* boron nitride (BN) in F-43m, pressure: 20 GPa: PBEsol shear modulus (Hill average) 421.6 GPa, Young's modulus (Hill average) 967.8 GPa, elastic constant C11 881.6 GPa, elastic constant C12 246.0 GPa, elastic constant C44 509.4 GPa; vs observed: BN (F-43m) at ambient pressure: C44 480 GPa; BN (cubic (c-BN), F-43m) at ambient pressure: shear modulus 405 GPa, C12 190 GPa; BN (cubic, F-43m) at ambient pressure: C11 820 GPa (298 K); BN (zincblende, F-43m) at ambient pressure: Young's modulus 833 GPa
* copper(II) sulphide (CuS) in P6<sub>3</sub>mc, (10-13)-oriented surface: r2SCAN surface energy 0.58 J/m2
* CsCl-type caesium hydride: DD-RSH-CAM with spin-orbit coupling calculated excess of the least direct gap over the band gap by DD-RSH-CAM 0.00 eV
* lonsdaleite-type elemental tin: GFN1-xTB (tight binding) volume 34.5 Å³/atom; vs observed: Sn (I41/amd): volume 27.05 Å³/atom (diffraction)
* lead monoselenide (PbSe) in I4<sub>1</sub>/a: HSE06 calculated band gap 1.52 eV; vs observed: PbSe (phase not stated): band gap 0.26 eV (298 K, direct, at L, optical absorption)
* ordered Rb<sub>0.5</sub>Na<sub>2.5</sub>Bi in P3m1: HSE06 calculated least direct gap 0.12 eV, calculated band gap with spin-orbit coupling 0.00 eV
* lead uranate (PbUO<sub>4</sub>) in R-3m: HSE06 calculated least direct gap 3.25 eV
* Zr2Ti7O9 in P-62m: PBE net moment 0.00 μB/atom
* SnPbO<sub>2</sub> in P4mm, 2D form, number of layers: 2: rev-vdW-DF2 cleavage energy 0.56 J/m2
* TlCu2VO4 in P42/nmc: r2SCAN net moment 0.00 μB/atom
* alpha-SnO in P4/nmm, sheet, 3 layers: LDA cleavage energy 0.58 J/m2
* Cu<sub>9</sub>Au<sub>2</sub>Pt (0001) in P-3m1, film 6.4 angstroms in thickness: PBEsol mean distance to the nearest neighbour 2.567 Å, distance between the film's outermost nuclei 4.430 Å, shortest distance between two atoms 2.553 Å
* Sc<sub>3</sub>LiO<sub>4</sub> in Pm-3m: PBEsol, from the Fermi surface mean plasma frequency 5.71 eV
* WRu2Pt in Fm-3m: PBE energy of formation 0.19 eV/atom
* WMoBr6 in P-31m: r2SCAN+U+rVV10 energy of formation -0.75 eV/atom
* beta-lithium aluminide in Fd-3m, +2% axial strain in the [110] direction: PBE+D3(BJ) volume 15.4 Å³/atom
* ordered GaTe<sub>0.5</sub>Se<sub>0.5</sub> in P-3m1, 2D form, 1L: r2SCAN+D3(BJ) cleavage energy 0.26 J/m2
* Al<sub>2</sub>B<sub>3</sub>As<sub>5</sub> in R3m: PBEsol volume 17.2 Å³/atom
* ReBiCs<sub>2</sub>O<sub>6</sub> in R3: r2SCAN volume 20.6 Å³/atom
* Ir<sub>2</sub>YCa<sub>5</sub> in P2/c: r2SCAN density 4.69 g/cm³, energy above competing phases 25 meV/atom, cohesive energy 3.98 eV/atom, states at Fermi level 0.61 per eV per atom
* Si with 7% Ge, doped with 10^20.21 cm⁻³ B, grown at 450 °C: VASP (PBEsol with hybrid band edges) log10 of the holes per cm³ 20.20, acceptor level 0.0260 eV, supersaturation 0.781 eV
* GaLi<sub>3</sub>Cs<sub>2</sub>O<sub>4</sub> in Ibam: r2SCAN density 4.69 g/cm³, energy above competing phases -26 meV/atom, cohesive energy 3.95 eV/atom
* aragonite calcium carbonate: PBE volume 11.7 Å³/atom; vs observed: volume 11.35 Å³/atom (diffraction)
* CuBeAlTe3 in I-42d: HSE06 calculated band gap 2.33 eV
* ZrLu<sub>2</sub>Sb<sub>2</sub> in P4/nmm: r2SCAN+rVV10 volume 25.6 Å³/atom
* L1_2-type compound Rh<sub>3</sub>Ta at a richness in tantalum of 0.18: PBE surface energies in the Wulff construction share of the leading facets 33.0 %
* cupric sulfate (CuSO<sub>4</sub>) in Cmcm: r2SCAN energy of formation -1.20 eV/atom; vs observed: CuSO4 (chalcocyanite, Pnma): formation enthalpy -771.4 kJ/mol (298.15 K)
* BeKSb in P-6m2: evGW0 calculated band gap 1.75 eV
* GaPN<sub>2</sub> in Pc: HSE06 calculated band gap 3.27 eV
* AlInScN<sub>3</sub> in P3m1: PBEsol lowest optical phonon at the zone centre (negative if imaginary) 131.1 cm⁻¹, mean lattice thermal conductivity at 300 K 9.162 W/(m K), lattice thermal conductivity across the c axis at 300 K 9.994 W/(m K), lattice thermal conductivity along the c axis at 300 K 7.497 W/(m K), mean lattice thermal conductivity at 300 K with a single isotope of each element 9.167 W/(m K)
* LiMo6S8 in R-3: r2SCAN, for the best-conducting or the mean polarisation (remark: above a zero of ε1 at 0.89 eV that is too damped to count) energy of the lowest plasmon for the best-conducting or the mean polarisation 22.26 eV
* TiSiO4 in F-43m: PBEsol calculated smallest direct gap 4.360 eV